{"formula": "Ga4SnO7", "sg": "Pmn21", "xc": "r2SCAN", "vibrational entropy S_vib at T = 50 K [J/(mol K)]": 25, "vibrational entropy S_vib at T = 100 K [J/(mol K)]": 78, "vibrational entropy S_vib at T = 200 K [J/(mol K)]": 179, "vibrational entropy S_vib at T = 298 K [J/(mol K)]": 260, "vibrational entropy S_vib at T = 600 K [J/(mol K)]": 437, "vibrational entropy S_vib at T = 1000 K [J/(mol K)]": 582}
{"formula": "Hf2PdSi2", "sg": "C2/m", "xc": "r2SCAN", "ΔE_hull [meV atom⁻¹]": 41, "E_coh per atom [eV per atom]": 6.12, "density of states at the Fermi level [per eV per atom]": 0.39, "γ_bare [mJ/(mol K²)]": 4.55, "crystal density [g/cm3]": 10.42, "ΔEf with SOC [eV per atom]": -0.888}
{"formula": "gamma-Mg2GeO4", "xc": "r2SCAN", "equilibrium volume at 300 K [Å³ per atom]": 10.14, "theoretical density at a temperature of 300 K [g/cm3]": 4.33, "bulk modulus without zero-point or thermal effects [GPa]": 177, "volumetric elastic modulus at 0 K [GPa]": 172, "volumetric elastic modulus at 300 K [GPa]": 170, "constant-pressure heat capacity at 300 K [J/(mol K)]": 124.6, "experimental value": "volume = 10.01 Å³/atom (diffraction), density = 4.389 g/cm³ (spinel, single crystal, 298 K), bulk modulus = 179 GPa (spinel, single crystal, 298 K, adiabatic)"}
{"formula": "BaSr2CuF8", "sg": "P-1", "xc": "r2SCAN", "isochoric heat capacity CV at T = 50 K [J/(mol K)]": 67, "isochoric heat capacity CV at T = 100 K [J/(mol K)]": 154, "isochoric heat capacity CV at T = 200 K [J/(mol K)]": 239, "isochoric heat capacity CV at T = 298 K [J/(mol K)]": 269, "isochoric heat capacity CV at T = 600 K [J/(mol K)]": 290, "isochoric heat capacity CV at T = 1000 K [J/(mol K)]": 296}
{"formula": "ordered AgGa0.25Al1.75", "sg": "P-3m1", "xc": "r2SCAN", "ΔE_hull [meV atom⁻¹]": 25, "E_coh per atom [eV per atom]": 3.29, "density of states at the Fermi level [per eV per atom]": 0.29, "γ_bare [mJ/(mol K²)]": 2.07, "crystal density [g/cm3]": 5.81}
{"formula": "CsPaPt2Sb2", "sg": "P-3m1", "xc": "r2SCAN+rVV10", "ΔE_hull [meV atom⁻¹]": 9, "E_coh per atom [eV per atom]": 5.08, "density of states at the Fermi level [per eV per atom]": 0.55, "γ_bare [mJ/(mol K²)]": 7.80, "crystal density [g/cm3]": 9.63, "ΔEf with SOC [eV per atom]": -0.841}
{"formula": "MnPd2Te6", "sg": "C2/m", "xc": "r2SCAN+rVV10", "ΔE_hull [meV atom⁻¹]": 55, "E_coh per atom [eV per atom]": 3.36, "density of states at the Fermi level [per eV per atom]": 0.40, "γ_bare [mJ/(mol K²)]": 8.46, "crystal density [g/cm3]": 7.15, "ΔEf with SOC [eV per atom]": -0.317}
{"formula": "MgGa9Al2", "sg": "P6/mmm", "xc": "r2SCAN", "ΔE_hull [meV atom⁻¹]": 144, "E_coh per atom [eV per atom]": 2.77, "density of states at the Fermi level [per eV per atom]": 0.42, "γ_bare [mJ/(mol K²)]": 11.9, "crystal density [g/cm3]": 5.47}
{"formula": "La6AlSe5", "sg": "C2/m", "xc": "r2SCAN+rVV10", "ΔE_hull [meV atom⁻¹]": 33, "E_coh per atom [eV per atom]": 5.49, "density of states at the Fermi level [per eV per atom]": 0.46, "γ_bare [mJ/(mol K²)]": 13.0, "crystal density [g/cm3]": 5.98}
{"formula": "Ge2Te3", "sg": "C2/m", "xc": "r2SCAN+rVV10, harmonic", "edge wavenumber ratio ν_high/ν_low for the first gap in the r2SCAN lattice vibration spectrum (1 in the absence of a gap)": 1.05, "zero-point energy (r2SCAN) [meV atom⁻¹]": 23.8, "lattice vibrational entropy (r2SCAN, T = 298 K) [J/(mol K)]": 224.5}
{"formula": "Sc4Ru7As6", "sg": "Im-3m", "xc": "r2SCAN", "ΔE_hull [meV atom⁻¹]": 0.0, "E_coh per atom [eV per atom]": 5.42, "density of states at the Fermi level [per eV per atom]": 0.57, "γ_bare [mJ/(mol K²)]": 22.6, "crystal density [g/cm3]": 8.35}
{"formula": "Gd3SbO3", "sg": "C2/m", "xc": "r2SCAN", "isochoric heat capacity CV at T = 50 K [J/(mol K)]": 48.3, "isochoric heat capacity CV at T = 100 K [J/(mol K)]": 93.1, "isochoric heat capacity CV at T = 200 K [J/(mol K)]": 136.5, "isochoric heat capacity CV at T = 298 K [J/(mol K)]": 154.0, "isochoric heat capacity CV at T = 600 K [J/(mol K)]": 168.7, "isochoric heat capacity CV at T = 1000 K [J/(mol K)]": 172.2}
{"formula": "amorphous Sb19Ge12Te38Se31", "xc": "r2SCAN+rVV10", "remark": "a learned potential made the glass", "phonon entropy at 300 K [k_B per atom]": 5.58, "zero-point vibrational energy (ZPVE) [meV atom⁻¹]": 21.3}
{"formula": "HgP2", "sg": "C2/m", "xc": "r2SCAN+rVV10", "ΔE_hull [meV atom⁻¹]": 28, "E_coh per atom [eV per atom]": 2.58, "density of states at the Fermi level [per eV per atom]": 0.15, "γ_bare [mJ/(mol K²)]": 1.05, "crystal density [g/cm3]": 6.86, "ΔEf with SOC [eV per atom]": 0.016}
{"formula": "ZrPd6Sb", "sg": "P4/mmm", "xc": "r2SCAN", "ΔE_hull [meV atom⁻¹]": 50, "E_coh per atom [eV per atom]": 4.69, "density of states at the Fermi level [per eV per atom]": 0.49, "γ_bare [mJ/(mol K²)]": 9.28, "crystal density [g/cm3]": 10.96, "ΔEf with SOC [eV per atom]": -0.583}
{"formula": "CaCuVTe3", "sg": "P21/m", "xc": "r2SCAN+rVV10", "ΔE_hull [meV atom⁻¹]": 82, "E_coh per atom [eV per atom]": 3.97, "density of states at the Fermi level [per eV per atom]": 0.48, "γ_bare [mJ/(mol K²)]": 6.78, "crystal density [g/cm3]": 5.92, "ΔEf with SOC [eV per atom]": -0.828}
{"formula": "LaPd3Ge", "sg": "I4mm", "xc": "r2SCAN", "ΔE_hull [meV atom⁻¹]": 34, "E_coh per atom [eV per atom]": 4.83, "density of states at the Fermi level [per eV per atom]": 0.50, "γ_bare [mJ/(mol K²)]": 5.95, "crystal density [g/cm3]": 9.15}
{"formula": "TiNbMoZn (1 1 0)", "sg": "P4mm", "case": "film thickness 6.9 Å", "xc": "PBEsol+DMFT", "electronic specific-heat coefficient γ [mJ/(mol K²)]": 12.640}
{"formula": "K2CdTl3", "sg": "Cm", "xc": "r2SCAN", "ΔE_hull [meV atom⁻¹]": 7, "E_coh per atom [eV per atom]": 1.68, "density of states at the Fermi level [per eV per atom]": 0.36, "γ_bare [mJ/(mol K²)]": 5.04, "crystal density [g/cm3]": 6.63, "ΔEf with SOC [eV per atom]": -0.209}
{"formula": "Pt3S2", "sg": "Pmmm", "xc": "PET-MAD, harmonic, on a structure that the potential relaxed and DFT didn't", "upper-to-lower edge frequency ratio of the lowest phonon band gap (machine-learning potential, 1 if no gap)": 1.49, "zero-point energy from a machine-learned potential [meV atom⁻¹]": 40.5, "vibrational entropy at 298 K by a learned potential [J/(mol K)]": 155.5}
{"formula": "Sr2AuZn4Sn3", "sg": "P-4m2", "xc": "r2SCAN", "ΔE_hull [meV atom⁻¹]": 25, "E_coh per atom [eV per atom]": 2.71, "density of states at the Fermi level [per eV per atom]": 0.27, "γ_bare [mJ/(mol K²)]": 6.3, "crystal density [g/cm3]": 7.12, "ΔEf with SOC [eV per atom]": -0.441}
{"formula": "ErWC2", "sg": "Pnma", "xc": "r2SCAN", "remark": "4f levels left out", "ΔE_hull [meV atom⁻¹]": 0.0, "density of states at the Fermi level [per eV per atom]": 0.28, "γ_bare [mJ/(mol K²)]": 2.64, "crystal density [g/cm3]": 12.25, "ΔEf with SOC [eV per atom]": -0.419}
{"formula": "Au7Zn5", "sg": "C2/m", "xc": "r2SCAN", "ΔE_hull [meV atom⁻¹]": 32, "E_coh per atom [eV per atom]": 2.78, "density of states at the Fermi level [per eV per atom]": 0.25, "γ_bare [mJ/(mol K²)]": 7.1, "crystal density [g/cm3]": 14.55, "ΔEf with SOC [eV per atom]": -0.181}
{"formula": "Nb3C", "sg": "Pmmn", "xc": "r2SCAN", "ΔE_hull [meV atom⁻¹]": 81, "E_coh per atom [eV per atom]": 7.09, "density of states at the Fermi level [per eV per atom]": 0.46, "γ_bare [mJ/(mol K²)]": 4.40, "crystal density [g/cm3]": 7.89}